First-principles data

Lu4PdGa12 (space group Im-3m) was studied in PBEsol, quasi-harmonic to first order, at constant pressure, with the electrons' part, if any, where its molar heat capacity C_p at 300 K using the PBEsol functional equals 422 J/(mol K).
Within PBEsol, quasi-harmonic to first order, at constant pressure, with the electrons' part, if any, monoclinic TlAgCdSe2 (space group P2/m, monoclinic) is found to have a molar heat capacity C_p at 300 K using the PBEsol functional of 127.5 J/(mol K).
Within PET-OMAD-S (machine-learned potential), cubic CdS (space group F-43m, cubic) is found to have an orientation-averaged linear thermal expansion coefficient α_L(300 K) of 3.477 ×10⁻⁶ K⁻¹, a Grüneisen parameter at 300 K of 0.405, a heat capacity at 300 K under constant pressure of 46.42 J/(mol K) and a standard entropy at 298.15 K of 73.10 J/(mol K). Experimentally, CdS (P63mc) has a heat capacity of 47.38 J/(mol K). Experimentally, CdS (greenockite, P63mc) has a standard entropy of 72.2 J/(mol K) (298.15 K). Experimentally, CdS (wurtzite, P63mc) has a linear thermal expansion coefficient of 4 10⁻⁶/K and a Grüneisen parameter of -0.8 (low-temperature limit, from thermal expansion).
rhombohedral TlBiS2 (space group R-3m, rhombohedral) was studied in DFT-PBEsol, where its lowest q = 0 optical phonon frequency ν_opt (minus sign if imaginary) equals 43.04 1/cm, its orientation-averaged linear thermal expansion coefficient α_L(300 K) equals 19.26 ×10⁻⁶ K⁻¹, its Grüneisen parameter at 300 K equals 1.804, its heat capacity at 300 K under constant pressure equals 99.32 J/(mol K) and its standard entropy at 298.15 K equals 178.96 J/(mol K).
trigonal Pb2CdS2Se (space group P-3m1, trigonal) was studied in DFT-PBEsol, where its standard entropy at 298.15 K equals 268.20 J/(mol K).
Within PBEsol, quasi-harmonic to first order, at constant pressure, with the electrons' part, if any, Mo3ZnGa2B3 (space group Cmcm) is found to have a molar heat capacity C_p at 300 K using the PBEsol functional of 185.4 J/(mol K).
Within DFT-PBEsol, xenotime YPO4 is found to have a standard entropy at 298.15 K of 93.54 J/(mol K). In experiments on YPO4 (I41/amd), the standard entropy is 93.84 J/(mol K) (298.15 K, experimental value quoted from Gavrichev et al. 2010).
Within DFT-PBEsol, CaAlSiH (space group P3m1) is found to have a standard entropy at 298.15 K of 83.12 J/(mol K).
Within DFT-PBEsol, hexagonal NiCuAl2 (space group P-6m2, hexagonal) is found to have a standard entropy at 298.15 K of 111.36 J/(mol K).
Within PET-OMAD-S (machine-learned potential), tetragonal GaBP2 (space group P-4m2, tetragonal) is found to have a lowest q = 0 optical phonon frequency ν_opt (minus sign if imaginary) of 157.9 1/cm, an orientation-averaged linear thermal expansion coefficient α_L(300 K) of 4.560 ×10⁻⁶ K⁻¹, a linear thermal expansion coefficient perpendicular to the c axis at 300 K of 3.129 ×10⁻⁶ K⁻¹, an α_c at 300 K of 7.422 ×10⁻⁶ K⁻¹, a Grüneisen parameter at 300 K of 0.758 and a heat capacity at 300 K under constant pressure of 77.00 J/(mol K).
monoclinic Cu3Sc2GaO6 (space group C2/m, monoclinic) was studied in PET-OMAD-S (machine-learned potential), where its orientation-averaged linear thermal expansion coefficient α_L(300 K) equals 2.854 ×10⁻⁶ K⁻¹, its Grüneisen parameter at 300 K equals 0.440, its heat capacity at 300 K under constant pressure equals 236.9 J/(mol K) and its standard entropy at 298.15 K equals 263.2 J/(mol K).
BeZnS2 (space group P-4m2) was studied in PET-OMAD-S (machine-learned potential), where its standard entropy at 298.15 K equals 89.08 J/(mol K).
Within a learned potential, harmonic, on a structure that the potential relaxed and DFT didn't, tetragonal Ca2Pb7F18 (space group P4_2/mnm, tetragonal) is found to have a MLIP ratio of the top to the bottom of the first phonon gap (1 if gapless) of 1.14, a vibrational zero-point energy calculated with a machine learning force field of 32.9 meV atom⁻¹ and a S_vib (298 K, MLIP) of 910 J/(mol K).
Within DFT-PBEsol, CdCN2 (space group R-3m) is found to have a lowest q = 0 optical phonon frequency ν_opt (minus sign if imaginary) of 192.9 1/cm, a linear thermal expansion coefficient perpendicular to the c axis at 300 K of 13.01 ×10⁻⁶ K⁻¹, a heat capacity at 300 K under constant pressure of 70.84 J/(mol K) and a standard entropy at 298.15 K of 85.04 J/(mol K).
Within a learned potential, quasi-harmonic to first order, at constant pressure, on a structure that the potential relaxed and DFT didn't, hexagonal Zr3Ti2NiSb3 (space group P6_3/mcm, hexagonal) is found to have a MLIP-predicted specific heat at constant pressure at 300 K of 215.1 J/(mol K).
RbSnSb (space group P63mc) was studied in self-consistent phonons (a learned potential corrected by r2SCAN+rVV10, on DFT's structure as the potential relaxed it when warm), where its lowest temperature of dynamical stability from SCPH with an r2SCAN-corrected MLIP equals 0.0 K, its SCPH static frequency of the lowest cell-doubling phonon at 300 K with an r2SCAN-corrected MLIP equals 20 1/cm, its static ω(Γ) of the lowest optical branch at T = 300 K (SCPH, ML potential corrected to r2SCAN) equals 32 1/cm, its SCPH lowest static phonon frequency of the superlattice at 300 K with an interatomic potential corrected to the r2SCAN level equals 20 1/cm, its SCPH vibrational entropy S_vib at 300 K (r2SCAN-corrected potential) equals 146.1 J/(mol K) and its vibrational contribution to the free energy at 300 K by SCPH with an interatomic potential corrected to the r2SCAN level equals -72.2 meV atom⁻¹.